DFT results

2H-MoS2 (space group P63/mmc)
functional: derived from perturbation theory for the dielectric response (r²SCAN)
highest principal index of refraction: 3.83
mean Born dynamical charge on Mo: -0.75 e

CsYSe2 (space group P63/mmc)
functional: HSE
calculated Eg^dir: 3.52 eV

wurtzite zinc sulfide (space group #186), [0001] axis strained uniaxially by -3%
functional: vdW-DF
mean atomic volume: 21 Å³ per atom
experiment: unstrained ZnS (P63mc): volume 19.81 Å³/atom (diffraction)

cubic ordered Sr0.75Ca0.25Te (space group #221)
functional: GLLB-SC
calculated Eg: 3.2 eV

trigonal In3PAs2 (space group #156), neutral P vacancy, supercell of 24 atoms
functional: HSE
remark: doubtful
total spin moment per cell: 0.499 μB
maximum local spin moment: 0.048 μB

trigonal RbBiMgPdO6 (space group #149)
functional: r²SCAN+rVV10
compression modulus: 54 GPa

triclinic NaCo2O4 (space group #2)
functional: r²SCAN+U
formation energy per atom: -1.3 eV per atom

MgGaAlO4 (space group Imma)
functional: HSE
calculated Eg: 5.3 eV

fluorite-type cobalt disilicide (space group #225)
functional: GGA-PBEsol
density of electronic states g(E) within roughly 0.2 eV on either side of the Fermi level: 0.339 states/eV per atom
mean Fermi speed: 7.560 10⁵ m/s
G_Hill: 72.93 GPa
aggregate Young's modulus Y (VRH): 194.5 GPa
C11: 262.3 GPa
C12: 160.9 GPa
experiment: Young's modulus 160 GPa, C11 225 GPa (single crystal, 298 K, ultrasonic), C12 138 GPa (single crystal, 298 K, ultrasonic)

orthorhombic RbCrBrCl2 (space group #72)
functional: r²SCAN+U+rVV10
density: 3.70 g/cc
N(EF): 0.085 per eV per atom

TiS2 (titanium disulfide), two-dimensional (2D) nanosheet, 2L, parallel, top-layer S over bottom-layer Ti
functional: vdW-DF2
interlayer binding energy Eb of the two sheets: 0.318 J m-2

trigonal MgFe(OH)4 (space group #164)
functional: HISS
calculated Eg (HISS): 4.39 eV
calculated smallest vertical gap relative to the band gap Eg, both from HISS: 0.31 eV

white tin (tin)
functional: GGA-PBEsol
density of electronic states g(E) within roughly 0.2 eV on either side of the Fermi level: 0.471 states/eV per atom
mean Fermi speed: 12.85 10⁵ m/s
direction-averaged ωp: 9.186 eV
ωp (basal plane): 9.484 eV
free-carrier plasma energy in the c direction: 8.560 eV
mean ρ0 × λ over crystal directions: 8.215 10⁻¹⁶ Ω m²

orthorhombic KMnZrF7 (space group #63)
functional: r²SCAN+U
calculated Eg: 4.5 eV

PdAs2 (space group Pa-3)
functional: r²SCAN
solar absorptivity of a planar surface: 42 %
plasmonic quality factor −ε1/ε2 at 633 nm: 0.00
reflectance at 633 nm: 58 %
visible light transmittance of a film 10 nm thick: 13 %
ΔR between polarizations at 633 nm: 0 points
Ep,mid/Ep,max of the three principal plasma energies: 1

cubic BAs (space group F-43m), +3% biaxial strain in the (001) plane, other dimensions held
functional: SCAN
CBM effective mass: 0.30 m_0

NaTl-type lithium aluminide, uniaxial ε_[110] = +2%, ε⊥ = 0
functional: GGA-PBEsol
density of electronic states g(E) within roughly 0.2 eV on either side of the Fermi level: 0.180 states/eV per atom
mean Fermi speed: 5.634 10⁵ m/s
direction-averaged ωp: 3.150 eV
mean ρ0 × λ over crystal directions: 30.84 10⁻¹⁶ Ω m²
elastic strain energy: 1.912 meV per atom
uniaxial stress (+ tensile, − compressive): 1.955 GPa

β-manganese selenide
functional: r²SCAN+rVV10
maximum on-site magnetic moment: 4.23 μB
magnetisation μ0M: 0.00 T
E(lowest non-FM order) − E(FM): -149 meV per magnetic atom

Na2Ge2O5 (space group P21/c)
functional: r²SCAN
density: 3.55 g/cc
energy relative to competing phases: 17 meV per atom
atomization energy per atom: 4.58 eV per atom

hexagonal MoAlB4 (space group #191)
functional: r²SCAN
magnetic moment: 0.0 μB/atom

trigonal ZrNbSi (space group #156)
functional: r²SCAN
mean atomic volume: 19 Å³ per atom

trigonal TiVW2C4 (space group #164)
functional: r²SCAN
maximum on-site magnetic moment: 0.74 μB
magnetisation μ0M: 0.13 T
magnitude of the spin polarisation of the Fermi-level density of states: 63 %
E(lowest non-FM order) − E(FM): 1 meV per magnetic atom

Zr3O4TeS (space group P4mm)
functional: HSE
calculated Eg: 1.0 eV

U2Mn (space group P6/mmm)
functional: r²SCAN
compression modulus: 125 GPa

triclinic PdSe2Br6 (space group #2)
functional: optB86b-vdW
mean atomic volume: 30 Å³ per atom

tetragonal potassium azide (space group #140)
functional: r²SCAN+rVV10
magnetic moment: 0.0 μB/atom

Ni3Pb2Se2 shandite
functional: PET-OMAD-S (machine-learned potential)
mean atomic volume: 18 Å³ per atom
experiment: volume 18.59 Å³/atom (diffraction)

hexagonal Y2ScH3Te3 (space group #189)
functional: r²SCAN+rVV10
calculated Eg^dir: 1.47 eV

cubic ScPb3Se4 (space group #221)
functional: GGA-PBE
remark: doubtful: the cell and its end members may not have kept one structure
energy relative to the composition-weighted average of ScSe and PbSe in their Fm-3m forms: 145.7 meV per atom

MnO2 (space group I4/m), start: r²SCAN
functional: G0W0@r²SCAN
QP gap Eg from r2SCAN-based G0W0: 2.17 eV
minimum spin-conserving direct band gap (r2SCAN+G0W0): 2.30 eV
exchange splitting of the conduction band minimum from G0W0 on top of r2SCAN: 0.00 eV
valence band edge spin splitting (G0W0 on r2SCAN): 0.00 eV
experiment: band gap 1.3 eV (α)

PbHfO3 (space group R3c)
functional: r²SCAN
high-frequency dielectric constant ε∞ (r2SCAN): 5.52

B2 MgAu, [001] axis strained uniaxially by -2.4%
functional: GGA-PBEsol
softest optical mode frequency at q = 0 (negative if unstable): 202.9 cm^-1
ab-plane electron-phonon resistivity at 300 K: 5.671 μΩ·cm
phonon contribution to the c-axis resistivity at 300 K: 5.713 μΩ·cm
electron-phonon interaction constant lambda: 0.370
conduction-electron mean free path at 300 K: 16.57 nm